First-principles data

- cubic Mg<sub>3</sub>BPb (No. 221): PBEsol (remark: without LO-TO splitting) ω<sub>max</sub>(Γ) 535 1/cm
- beta-silicon carbide, under 15 GPa pressure: GFN1-xTB (tight binding) (remark: without LO-TO splitting) ω<sub>max</sub>(Γ) 760 1/cm [measured: SiC (3C (zinc blende), F-43m) at ambient pressure: highest zone-centre phonon 797.5 cm⁻¹ (292 K, FTIR reflectance)]
- NaCl-type potassium iodide: PBEsol (remark: without LO-TO splitting) ω<sub>max</sub>(Γ) 99 1/cm [measured: KI (Fm-3m): highest zone-centre phonon 101 cm⁻¹ (film, far-infrared transmission)]
- tetragonal Ti<sub>2</sub>AgIn (No. 99): LDA (remark: without LO-TO splitting) ω<sub>max</sub>(Γ) 270 1/cm
- zircon-type scandium phosphate: PET-OMAD-S (machine-learned potential) (remark: without LO-TO splitting) ω<sub>max</sub>(Γ) 1053 1/cm
- NaLiO2 (P63/mmc): r²SCAN (remark: without LO-TO splitting) ω<sub>max</sub>(Γ) 877 1/cm
- tetragonal WMoC (No. 119): r²SCAN (remark: without LO-TO splitting) ω<sub>max</sub>(Γ) 749 1/cm